| crystal | space group | case | method | remark | result | experiment |
|---|---|---|---|---|---|---|
| hexagonal nickel gallium arsenide (Ni$_{3}$Ga$_{2}$As) | P$\bar{6}$m2 | - | r2SCAN | - | B$_{0}$ 148 GPa | - |
| Bi2FeO6Sn | P21/c, no. 14 | - | r²SCAN+U | - | root-mean-square displacement of Bi along one axis at 0 K 0.033 Å; root-mean-square displacement of Fe along one axis at 0 K 0.043 Å; root-mean-square displacement of Sn along one axis at 0 K 0.031 Å; root-mean-square displacement of O along one axis at 0 K 0.060 Å | - |
| orthorhombic Cs-Ag compound Cs$_{2}$Ag$_{3}$ | Immm | - | PBEsol | - | B$_{0}$ 23 GPa | - |
| cubic CsH (110) covered by tetragonal Si$_{3}$Ge (112) [diamond structure (110)] | - | - | r²SCAN+rVV10 with HSE06 band edges | - | band offset VBM(Si$_{3}$Ge) − VBM(CsH) 1.71 eV; band offset CBM(Si$_{3}$Ge) − CBM(CsH) -0.68 eV | - |
| Mn8Sn5 | Pnma | - | r2SCAN | the magnetic order is undecided | highest magnetic moment on any atom 3.98 μ_B; volume magnetization μ$_{0M}$ 0.01 T; abs(P(E$_{F}$)) 18 %; E(lowest non-FM order) − E(FM) -7 meV per magnetic atom | - |
| tetragonal Sc-Al compound ScAl | P4/mmm | - | r2SCAN | - | relative change in magnetic moment per unit volumetric strain, (dM/M)/(dV/V) 0.93; hydrostatic bulk modulus 81.1 GPa | - |
| Bi2Ti2O7 | C2/m | (010) surface, ending in Bi over 2 O | r2SCAN | - | surface relaxation Δz of the outer Bi atoms (relative to the slab center, outward positive) -0.16 Å | - |
| tetragonal Zn-Ga-Al compound Zn$_{3}$GaAl$_{12}$ | P4/mmm | - | r2SCAN | - | per-atom electron population of the occupied Zn(3d) states 9.9; occupied Zn 3d band center relative to the Fermi level -7.95 eV; per-atom electron population of the occupied Ga(4s) states 1.1; occupied Ga 4s band center relative to the Fermi level -5.87 eV; per-atom electron population of the occupied Ga(4p) states 2.2; occupied Ga 4p band center relative to the Fermi level -4.39 eV | - |
| tetragonal niobium iridium gallium antimonide (Nb$_{2}$Ir$_{2}$GaSb) | I$\bar{4}$2d | vacant gallium site | r²SCAN with HSE06 band edges | - | E$_{ZPL}$ (electron capture, initial charge +2) 0.60 eV; reorganisation energy λ for electron capture by a centre of charge +2 0.08 eV; luminescence band maximum for radiative capture of an electron by the defect with charge +2 0.52 eV; photoluminescence linewidth at 300 K for recombination of a conduction-band electron with the defect in charge state +2 0.15 eV | - |
| bcc elemental tantalum | - | under uniaxial strain of +1% in the [001] direction | BEEF-vdW | - | electronic density of states near the Fermi level (within about 0.2 eV) 1.388 states/eV per atom; average Fermi velocity 5.708 10⁵ m/s; orientationally averaged unscreened plasma frequency 8.574 eV; Drude ħω_p (ab-plane component) 8.626 eV; ħω_p,c 8.469 eV; ⟨ρλ⟩ (orientational average) 4.359 10⁻¹⁶ Ω m² | unstrained Ta (Im-3m): plasma energy 7.2 eV (295 K, Drude fit) |
| rhombohedral scandium lead hafnium oxide (Sc$_{2}$PbHfO$_{6}$) | R3 | - | HSE06 | - | frequency of the lowest Γ-point optical mode (negative values denote imaginary frequencies) 78.62 cm-1 | - |
| tetragonal Hf$_{2}$ON$_{2}$ | I4/mmm | vacant nitrogen site, at the chemical potential limit most favorable to the defect | r²SCAN with HSE06 band edges | further charges may be stable | defect formation energy at the valence band maximum (q = +3) -1.47 eV; defect formation energy at the valence band maximum (q = 0) 3.18 eV | - |
| C40 TaGe2 | P6422 | - | TM | doubtful: it includes the strain energy of another functional's geometry | heat of formation -0.4 eV per atom | - |
| rhombohedral La-Ni-In compound La$_{2}$Ni$_{15}$In$_{2}$ | R$\bar{3}$m | - | r²SCAN + SOC | - | spin magnetisation 0.26 T | - |
| B1 cadmium(II) sulfide | - | - | r²SCANh | - | heat of formation -0.8 eV per atom | CdS (P63mc): formation enthalpy -144 kJ/mol (298 K) |
| monoclinic VSb$_{3}$(PO$_{4}$)$_{4}$ | Pm | - | r²SCAN+U | - | D$_{calc}$ 4.11 g cm⁻³ | - |
| hexagonal yttrium rhodium silicide (Y$_{2}$RhSi$_{3}$) | P6$_{3}$/mmc | - | r2SCAN | - | critical temperature T$_{c}$ (Coulomb pseudopotential μ* = 0.10) 0.00 K; critical temperature T$_{c}$ (Coulomb pseudopotential μ* = 0.16) 0.00 K | - |
| triclinic strontium cobalt carbide (Sr$_{2}$CoC$_{4}$) | P$\bar{1}$ | - | r2SCAN | - | average net Bader charge per Sr atom 1.48 e; average net Bader charge per Co atom 0.51 e; average net Bader charge per C atom -0.87 e | - |
| orthorhombic barium zinc arsenide (BaZnAs$_{2}$) | Cmcm | - | r²SCAN+rVV10 | - | density of states at the Fermi energy 0.24 per eV per atom | - |
| trigonal palladium gold phosphide (PdAuP$_{2}$) | P$\bar{3}$m1 | pressure: 2 GPa | HSE06 | - | electronic density of states near the Fermi level (within about 0.2 eV) 0.315 states/eV per atom; average Fermi velocity 7.822 10⁵ m/s | - |
| Zn3FeCr8Se16 | R3m | - | r2SCAN | - | E_above_hull 0.0 meV per atom; cohesive energy per atom 3.59 eV per atom; D$_{calc}$ 5.49 g cm⁻³ | - |
| tetragonal scandium selenide (Sc$_{5}$Se$_{4}$) | I4/m | - | r2SCAN | - | Sc 3d contribution to N(E$_{F}$) in states per eV per Sc atom 1.08; Se 4p contribution to N(E$_{F}$) in states per eV per Se atom 0.061 | - |
| monoclinic lithium triniobate | P2$_{1}$/c | neutral vacant niobium site, in the niobium-rich limit | r2SCAN | - | energy of formation 13.3 eV | - |
| triclinic molybdenum sulfide (Mo$_{4}$S$_{35}$) | P$\bar{1}$ | - | r²SCAN+D4 | - | D$_{calc}$ 2.91 g cm⁻³; signed distance to the hull of all other phases (positive above) 39 meV per atom | - |
| Sr2Mg6Al3 | P-62m | - | r2SCAN | - | electric field gradient V$_{zz}$ at Sr -0.42 ×10²¹ V/m²; Sr quadrupolar asymmetry parameter η$_{Q}$ 0.00; unsigned quadrupole coupling constant (QCC) of Sr 3.08 MHz; highest zero-field quadrupole resonance frequency of the Sr nuclei 0.513 MHz; electric field gradient V$_{zz}$ at Al 0.90 ×10²¹ V/m²; Al quadrupolar asymmetry parameter η$_{Q}$ 0.87 | - |
| monoclinic C$_{12}$H$_{16}$CuN$_{4}$O$_{4}$ | P2$_{1}$/c | (010) surface plane, a half layer of H termination above H, H, H, O, CO, C, C$_{2}$H$_{3}$, C, N, CuC$_{2}$H$_{2}$N$_{2}$, N, C, C$_{2}$H$_{3}$, C, CO, O, H, H, H, 2 H and H | r²SCAN+rVV10 | - | surface relaxation Δz of the outer H atoms (relative to the slab center, outward positive) 0.01 Å | - |
| triclinic TiPN$_{3}$ | P$\bar{1}$ | - | r2SCAN | - | E_above_hull 109 meV per atom; cohesive energy per atom 5.47 eV per atom; D$_{calc}$ 4.09 g cm⁻³ | - |
| tetragonal La-Au-Zn-In compound La$_{2}$Au$_{4}$Zn$_{3}$In | P$\bar{4}$m2 | - | r2SCAN | - | density of states at the Fermi energy 0.69 per eV per atom | - |
| Tl3Hg2PaSe6 | C2/m | - | r²SCAN+rVV10 | - | E_above_hull 2 meV per atom; cohesive energy per atom 3.34 eV per atom; D$_{calc}$ 8.23 g cm⁻³; formation energy with SOC -0.681 eV per atom | - |
| Bi2GeS4 | R-3m | - | r²SCAN and r²SCAN+rVV10 | has imaginary modes | optical permittivity ε$_{opt}$ 14.2; real part of the refractive index 3.77; optical anisotropy Δn 0.935; below-bandgap Fresnel reflectance 0.338; electronic polarisability 33.1 Å³ per formula unit; ω$_{LO}$,max 269 cm-1 | - |
| orthorhombic lithium nickel silicide (LiNi$_{3}$Si) | Cmcm | - | r2SCAN | - | ε$_{2}$ at 3 eV excluding the intraband (Drude) term 9.3; ε$_{2}$ at 5 eV excluding the intraband (Drude) term 6.3 | - |
| tetragonal samarium nickel boride (SmNiB$_{4}$) | I4/mmm | - | r2SCAN | - | B$_{0}$ 194 GPa | - |